## ZrCo2 (MgCu2 type (C15), Fd-3m, 24 atoms per cell, X-ray diffraction)
Experimental results
cell volume: 336.3 Å³, or 14.01 Å³ per atom

## BePd2 (I4/mmm, Z = 2, 295 K, powder X-ray diffraction)
Experimental results
cell volume: 73.46 Å³, or 12.24 Å³ per atom

## Co3O4 (spinel, Fd-3m, 56 atoms per cell, calcined catalyst powder, 36.8 nm crystallites, XRD)
Experimental results
cell volume: 524.2 Å³, or 9.36 Å³ per atom

## RbInW2O8 (P-3m1, Z = 1, diffraction)
Experimental results
cell volume: 224.4 Å³, or 18.70 Å³ per atom

## Er4Rh7Sb6 (Im-3m, 34 atoms per cell, single crystal, single-crystal X-ray diffraction)
Experimental results
cell volume: 654 Å³, or 19.23 Å³ per atom

## SiC (P63mc, 12 atoms per cell, 300 K, listed as wurtzite, but c matches 6H)
Experimental results
cell volume: 124.7 Å³, or 10.39 Å³ per atom

## PrNi2 (Fd-3m, 24 atoms per cell, diffraction)
Experimental results
cell volume: 384.2 Å³, or 16.01 Å³ per atom

## ThMg2 (β, MgCu2 type, Fd-3m, 24 atoms per cell)
Experimental results
cell volume: 629.4 Å³, or 26.23 Å³ per atom

## BaLa2MnS5 (I4/mcm, Z = 4, diffraction)
Experimental results
cell volume: 878.5 Å³, or 24.40 Å³ per atom

## PdRhO2 (R-3m, hexagonal axes, 12 atoms per cell, 295 K, powder X-ray diffraction)
Experimental results
cell volume: 143.3 Å³, or 11.94 Å³ per atom

## Na5InTe4 (Pbcn, 80 atoms per cell, diffraction)
Experimental results
cell volume: 2654 Å³, or 33.18 Å³ per atom

## Ho6Mn23 (Th6Mn23 type, Fm-3m, Z = 4)
Experimental results
cell volume: 1899 Å³, or 16.37 Å³ per atom

## RbPrSe2 (R-3m, hexagonal axes, 12 atoms per cell, 153 K, diffraction)
Experimental results
cell volume: 388.1 Å³, or 32.34 Å³ per atom

## Ca4Al2O6Fe2P2 (42622 type, P4/nmm, 16 atoms per cell)
Experimental results
cell volume: 203.6 Å³, or 12.72 Å³ per atom

## C8H7FO3 (C2, Z = 4, 122 K, diffraction)
Experimental results
cell volume: 749.3 Å³, or 9.86 Å³ per atom

## Cu4MgSn (cubic, ordered Cu2Mg (C15) type, F-43m, 24 atoms per cell, X-ray diffraction)
Experimental results
cell volume: 349.5 Å³, or 14.56 Å³ per atom

## BeBr2 (Ibam, Z = 4, diffraction)
Experimental results
cell volume: 321.2 Å³, or 26.77 Å³ per atom

## TmH2ClO2 (Pnma, 24 atoms per cell, 140 K, diffraction)
Experimental results
cell volume: 277.7 Å³, or 11.57 Å³ per atom

## SmMnO3 (Pnma, Z = 4, diffraction)
Experimental results
cell volume: 235.6 Å³, or 11.78 Å³ per atom

## NdSb (Fm-3m, 8 atoms per cell, quoted from the neutron study of Wakabayashi and Furrer 1976)
Experimental results
cell volume: 253.4 Å³, or 31.67 Å³ per atom

## BaNd2NiO5 (Immm, Z = 2, diffraction)
Experimental results
cell volume: 264.6 Å³, or 14.70 Å³ per atom

## ScPdSn (Fe2P type, P-62m, Z = 3)
Experimental results
cell volume: 175 Å³, or 19.44 Å³ per atom

## C5H2Br2N (Cc, Z = 8, 110 K, diffraction)
Experimental results
cell volume: 1217 Å³, or 15.21 Å³ per atom

## (NH4)2CuCl4(H2O)2 (H4_1, P42/mnm, 42 atoms per cell)
Experimental results
cell volume: 460.9 Å³, or 10.97 Å³ per atom

## Na3BrO (Pm-3m, Z = 1, powder, synchrotron XRD)
Experimental results
cell volume: 94.94 Å³, or 18.99 Å³ per atom

## Nb3Ir (Pm-3n, Z = 2, diffraction)
Experimental results
cell volume: 135.1 Å³, or 16.89 Å³ per atom

## KBrO3 (R3m, hexagonal axes, 15 atoms per cell)
Experimental results
cell volume: 255.1 Å³, or 17.01 Å³ per atom

## HC2N3 (Cmc21, 24 atoms per cell, electron diffraction)
Experimental results
cell volume: 134.7 Å³, or 5.61 Å³ per atom

## SrSn4 (Cmcm, Z = 4, 293 K, diffraction)
Experimental results
cell volume: 566.4 Å³, or 28.32 Å³ per atom

## ZnSe (cubic, F-43m, 8 atoms per cell)
Experimental results
cell volume: 182.2 Å³, or 22.77 Å³ per atom

## HCl (Fmmm, 8 atoms per cell, diffraction)
Experimental results
cell volume: 153.7 Å³, or 19.21 Å³ per atom

## C24H20BCs (I-42m, 92 atoms per cell, 100 K, diffraction)
Experimental results
cell volume: 1039 Å³, or 11.29 Å³ per atom